Calculated properties

Q: What does r2SCAN give for AgPd₁₂B₄ [Im-3, no. 204]?
A: The ΔE_hull is 58 meV/atom, the cohesion energy is 4.71 eV atom⁻¹, the D(EF) is 0.40 per eV per atom, the unrenormalized Sommerfeld coefficient γ0 is 16.0 mJ/(mol K²) and the volumetric mass density is 10.07 g/cc.

Task: estimate the r2SCAN result for AlCu [Pnma, no. 62].
Answer: vibrational entropy S_vib at T = 50 K 3.8 J/(mol K), vibrational entropy S_vib at T = 100 K 15.8 J/(mol K), vibrational entropy S_vib at T = 200 K 39.4 J/(mol K), vibrational entropy S_vib at T = 298 K 56.6 J/(mol K), vibrational entropy S_vib at T = 600 K 89.8 J/(mol K) and vibrational entropy S_vib at T = 1000 K 114.8 J/(mol K)

Task: estimate the r2SCAN result for Ag₂F₃ [R-3c, no. 167].
Answer: ΔE_hull 54 meV/atom, cohesion energy 2.89 eV atom⁻¹, D(EF) 0.61 per eV per atom, unrenormalized Sommerfeld coefficient γ0 7.20 mJ/(mol K²) and volumetric mass density 5.94 g/cc

Task: estimate the r2SCAN result for CuSr₂BaF₈ [P-1, no. 2].
Answer: vibrational entropy S_vib at T = 50 K 35 J/(mol K), vibrational entropy S_vib at T = 100 K 110 J/(mol K), vibrational entropy S_vib at T = 200 K 248 J/(mol K), vibrational entropy S_vib at T = 298 K 350 J/(mol K), vibrational entropy S_vib at T = 600 K 547 J/(mol K) and vibrational entropy S_vib at T = 1000 K 697 J/(mol K)

Task: estimate the PET-OMAD-S (machine-learned potential) result for BAl₄As₄Sb [Imm2, no. 44].
Answer: lowest Γ-point phonon frequency excluding acoustic modes (imaginary reported as negative) 52.87 cm-1, average linear CTE at 300 K 3.869 ppm/K, Grüneisen γ(300 K) 0.497, heat capacity at constant pressure (300 K) 218.2 J/(mol K) and absolute entropy at 298.15 K 283.7 J/(mol K)

Task: estimate the r2SCAN result for hexagonal lithium iodate (LiIO3).
Answer: heat capacity Cv at 50 K 19.0 J/(mol K), heat capacity Cv at 100 K 45.0 J/(mol K), heat capacity Cv at 200 K 78.5 J/(mol K), heat capacity Cv at 298 K 96.0 J/(mol K), heat capacity Cv at 600 K 115.0 J/(mol K) and heat capacity Cv at 1000 K 121.0 J/(mol K)
As measured, it has a heat capacity of 106 J/(mol K) (hexagonal).

Task: estimate the r2SCAN result for IrRh₃V₁₂ [Pmmm, no. 47].
Answer: ΔE_hull 1 meV/atom, cohesion energy 5.38 eV atom⁻¹, D(EF) 0.50 per eV per atom, unrenormalized Sommerfeld coefficient γ0 18.7 mJ/(mol K²), volumetric mass density 8.62 g/cc and formation enthalpy with spin-orbit coupling -0.417 eV atom⁻¹

Task: estimate the r2SCAN result for InPd₂U₂ [P4/mbm, no. 127].
Answer: ΔE_hull 38 meV/atom, cohesion energy 4.76 eV atom⁻¹, D(EF) 0.97 per eV per atom, unrenormalized Sommerfeld coefficient γ0 11.50 mJ/(mol K²) and volumetric mass density 11.71 g/cc
In experiments on it, the Sommerfeld coefficient is 393 mJ/(mol K²) (from the specific heat).

Task: estimate the r2SCAN result for Co₂Fe₅ [C2/m, no. 12].
Answer: ΔE_hull 29 meV/atom, cohesion energy 4.80 eV atom⁻¹, D(EF) 0.38 per eV per atom, unrenormalized Sommerfeld coefficient γ0 6.23 mJ/(mol K²) and volumetric mass density 8.21 g/cc

Q: What does PBEsol+DMFT give for NbTiHfN₃ [I4mm, no. 107]?
A: The electronic heat capacity coefficient is 5.316 mJ/(mol K²).

Q: What does r²SCAN, quasi-harmonic to first order, at constant pressure, with the electrons' part, if any give for antiperovskite AlLa₃N?
A: The heat capacity at constant pressure at 300 K (r2SCAN) is 120.5 J/(mol K).

Task: estimate the r2SCAN result for Co₂TaB₄ [Immm, no. 71].
Answer: heat capacity Cv at 50 K 9.1 J/(mol K), heat capacity Cv at 100 K 39.2 J/(mol K), heat capacity Cv at 200 K 86.8 J/(mol K), heat capacity Cv at 298 K 118.3 J/(mol K), heat capacity Cv at 600 K 156.1 J/(mol K) and heat capacity Cv at 1000 K 167.3 J/(mol K)

Task: estimate the PBEsol+DMFT result for CoYSm [Immm, no. 71] (+1% biaxial strain in the (100) plane).
Answer: electronic heat capacity coefficient 9.870 mJ/(mol K²)

Task: estimate the r2SCAN result for NiHf₃P₂ [Pnma, no. 62].
Answer: ΔE_hull 43 meV/atom, cohesion energy 6.21 eV atom⁻¹, D(EF) 0.44 per eV per atom, unrenormalized Sommerfeld coefficient γ0 6.18 mJ/(mol K²), volumetric mass density 11.24 g/cc and formation enthalpy with spin-orbit coupling -1.129 eV atom⁻¹

Task: estimate the r2SCAN result for FeTiSb [F-43m, no. 216].
Answer: heat capacity Cv at 50 K 15.6 J/(mol K), heat capacity Cv at 100 K 43.2 J/(mol K), heat capacity Cv at 200 K 64.2 J/(mol K), heat capacity Cv at 298 K 69.6 J/(mol K), heat capacity Cv at 600 K 73.5 J/(mol K) and heat capacity Cv at 1000 K 74.4 J/(mol K)

Task: estimate the r²SCAN+rVV10 result for ordered GeTe₀.₂₅Se₀.₇₅ [R3m, no. 160].
Answer: heat capacity Cv at 50 K 23.0 J/(mol K), heat capacity Cv at 100 K 39.0 J/(mol K), heat capacity Cv at 200 K 46.8 J/(mol K), heat capacity Cv at 298 K 48.4 J/(mol K), heat capacity Cv at 600 K 49.6 J/(mol K) and heat capacity Cv at 1000 K 49.8 J/(mol K)

Task: estimate the PBEsol+DMFT result for TiPt2Al4 [R-3m] (-1.5% biaxial strain in the (11-20) plane).
Answer: electronic heat capacity coefficient 21.392 mJ/(mol K²)

Q: What does r2SCAN give for Zn₆Mg₆La [Immm, no. 71]?
A: The ΔE_hull is 0.0 meV/atom, the cohesion energy is 1.97 eV atom⁻¹, the D(EF) is 0.27 per eV per atom, the unrenormalized Sommerfeld coefficient γ0 is 8.2 mJ/(mol K²) and the volumetric mass density is 4.60 g/cc.

Q: What does PBEsol+DMFT give for Co₄Ag [I4/m, no. 87] (+1.5% biaxial strain in the (001) plane)?
A: The electronic heat capacity coefficient is 102.35 mJ/(mol K²).

Q: What does r2SCAN give for SrZn2WN4 [I-42m]?
A: The heat capacity Cv at 50 K is 33.6 J/(mol K), the heat capacity Cv at 100 K is 79.2 J/(mol K), the heat capacity Cv at 200 K is 129.6 J/(mol K), the heat capacity Cv at 298 K is 156.0 J/(mol K), the heat capacity Cv at 600 K is 184.8 J/(mol K) and the heat capacity Cv at 1000 K is 193.6 J/(mol K).

Task: estimate the r2SCAN result for NbHf₅ [P-62m, no. 189].
Answer: ΔE_hull 86 meV/atom, cohesion energy 6.29 eV atom⁻¹, D(EF) 1.12 per eV per atom, unrenormalized Sommerfeld coefficient γ0 15.84 mJ/(mol K²), volumetric mass density 12.59 g/cc and formation enthalpy with spin-orbit coupling 0.085 eV atom⁻¹

Q: What does r2SCAN give for CoZr₂Sb [P2₁/m, no. 11]?
A: The ΔE_hull is 81 meV/atom, the cohesion energy is 5.23 eV atom⁻¹, the D(EF) is 0.59 per eV per atom, the unrenormalized Sommerfeld coefficient γ0 is 5.60 mJ/(mol K²), the volumetric mass density is 7.55 g/cc and the formation enthalpy with spin-orbit coupling is -0.569 eV atom⁻¹.

Task: estimate the r2SCAN result for Au7In3 with Pt on 17 of 42 Au sites (remark: it fails the test of stability).
Answer: volume change vs. the unreacted elements -6.90 %, ΔHf -0.286 eV/atom and E(compound) − E(competing phases) 0.060 eV/atom

Q: What does r2SCAN give for Y6Mg5Ga [Cmmm]?
A: The ΔE_hull is 19 meV/atom, the cohesion energy is 3.22 eV atom⁻¹, the D(EF) is 1.01 per eV per atom, the unrenormalized Sommerfeld coefficient γ0 is 28.7 mJ/(mol K²) and the volumetric mass density is 3.76 g/cc.